## Rh7Sb in #225
r2SCAN meta-GGA results
DOS at E_F: 1.03 per eV per atom

## Al2As3In2N in #38, neutral vacant aluminum site, 32-atom cell, from the pure elements
r2SCAN-L results
remark: doubtful: it includes the strain energy of another functional's geometry
energy of formation: 3.3 eV

## AsGeLu4Se2 in #10
GGA-PBEsol results
V/N: 22 Å^3/atom

## C7H8MnO7 in #154
r2SCAN+rVV10 results
largest local spin moment inside an integration sphere: 4.09 μ_B

## PuZn2 in #227
r2SCAN meta-GGA results
6d orbital population per Pu atom (occupied states): 3.1
band center ε_6d − E_F of occupied Pu states: -2.38 eV
5f orbital population per Pu atom (occupied states): 5.5
band center ε_5f − E_F of occupied Pu states: -0.85 eV
3d orbital population per Zn atom (occupied states): 9.9
band center ε_3d − E_F of occupied Zn states: -7.33 eV

## CrLi4S8U3 in #12
r2SCAN meta-GGA results
magnetic moment at the Cr site: 3.52 μ_B

## BaCdF6Tl2 in #14
r2SCAN meta-GGA results
energy above the convex hull: 67 meV per atom
cohesive energy per atom: 3.95 eV/atom
calculated density: 6.49 g/cc
SOC-corrected formation energy: -2.656 eV/atom

## Fe2B in contact with 4H-SiC (0001)
r2SCAN with HSE06 band edges results
remark: this method failed its lab check
Schottky barrier Φ_n: 1.30 eV
Schottky barrier Φ_p: 1.84 eV

## La3N2Sb in #59, at 300 K
r2SCAN meta-GGA results
κ_L along a: 3.7 W/m-K
b-direction phonon thermal conductivity k_ph: 3.1 W/m-K
phonon thermal conductivity parallel to c: 3.0 W/m-K

## AgAuGa in #187
r2SCAN meta-GGA results
asymmetry parameter η of the Ag EFG tensor: 0.00
main component V_zz of the EFG tensor at Ga: 8.23 ×10²¹ V/m²
asymmetry parameter η of the Ga EFG tensor: 0.00
absolute value of eQV_zz/h at the gallium nucleus: 34.0 MHz
highest ν_NQR(Ga): 17.0 MHz

## AsBaCdPSr in #36
r2SCAN+rVV10 results
dE_g/dP: 59.2 meV/GPa
calculated ∂E_g/∂(ln V): -2.61 eV
calculated dE_g^dir/d ln V: -2.61 eV
bulk modulus B: 44.2 GPa

## GaIn7S3Se5 in #6, 2D sheet, 1 layer
SevenNet-0+D3(BJ) (machine-learned potential) results
cleaving energy: 0.3 J m⁻²

## CuLa2Ru2 in #71
r2SCAN meta-GGA results
remark: elastically unstable
C11: 117 GPa
C12: 102 GPa
C13: 61.5 GPa
C22: 152 GPa
C23: 73.9 GPa
C33: 161 GPa

## PSbSc4Te2 in #10
r2SCAN meta-GGA results
ε″ (interband, 0.5 eV): 8.6
ε″ (interband, 0.75 eV): 3.5
ε″ (interband, 1 eV): 8.3
ε″ (interband, 1.25 eV): 9.8
ε″ (interband, 1.5 eV): 9.8
ε″ (interband, 2 eV): 9.5

## Br6CuRe in #12
r2SCAN+rVV10 results
calculated VBM–CBM gap: 0.0 eV

## PTa in #62
PET-OMAD-S (machine-learned potential) results
remark: without LO-TO splitting
highest optical phonon frequency at Γ: 395 cm-1
expt.: PTa (non-centrosymmetric body-centred tetragonal (NbAs type), I41md): highest zone-centre phonon 410.9 cm⁻¹ (single crystal, 300 K, polarized micro-Raman)

## B2Cu2SSe3 in #5
r2SCAN meta-GGA results
r2SCAN band gap without spin-orbit coupling: 1.66 eV

## rock-salt SnS in Fm-3m
r2SCAN meta-GGA results
Re(ε) at 633 nm: 20
imaginary part of the dielectric constant at a wavelength of 633 nm: 24

## CaMg2N2 in #164, at 600 K
r2SCAN meta-GGA results
frequency ω at which the normalized cumulative κ_L reaches 50%: 139 cm-1
frequency ω at which the normalized cumulative κ_L reaches 90%: 376 cm-1

## La3CoAl3Si2 in P-62m
r2SCAN meta-GGA results
volume scaling exponent of the magnetic moment: 3.93
bulk modulus B: 74.1 GPa

## Cl8Li3MnNa3 in #166
HSE06 hybrid DFT results
max abs(m) in Mn atomic spheres: 4.51 μ_B

## LaScSi4 in #55
r2SCAN meta-GGA results
main component V_zz of the EFG tensor at La: 2.04 ×10²¹ V/m²
asymmetry parameter η of the La EFG tensor: 0.84
absolute value of eQV_zz/h at the lanthanum nucleus: 10.2 MHz
highest ν_NQR(La): 2.01 MHz
main component V_zz of the EFG tensor at Sc: -0.41 ×10²¹ V/m²
asymmetry parameter η of the Sc EFG tensor: 0.05

## SrNiF6 in R-3m
HSE06 hybrid DFT results
ion-clamped dielectric constant: 2.82
index of refraction (n): 1.68
optical birefringence: 0.091
sub-bandgap reflectance: 0.064
clamped-ion polarisability: 8.69 Å³ per formula unit

## MgP3O9 in Cc
r2SCAN meta-GGA results
enthalpy of formation: -2.3 eV/atom